Computed values

MgTe (R3̄m, no. 166), +0.5% isotropic strain within the (0001) plane
functional: DD-r2SCANH
calculated direct gap Eg,dir: 3.552 eV
measured: unstrained MgTe (F-43m): band gap = 3.6 eV

TiSiC2 (P-4m2), -1% uniaxial strain along [110]
functional: HSE
calculated direct gap Eg,dir: 1.620 eV

MgCdHg₂S₄ (I4̄2m, no. 121)
functional: HSE
calculated direct gap Eg,dir: 1.721 eV

GeSi₂ (P3m1, no. 156)
functional: HISS
calculated direct gap Eg,dir: 1.936 eV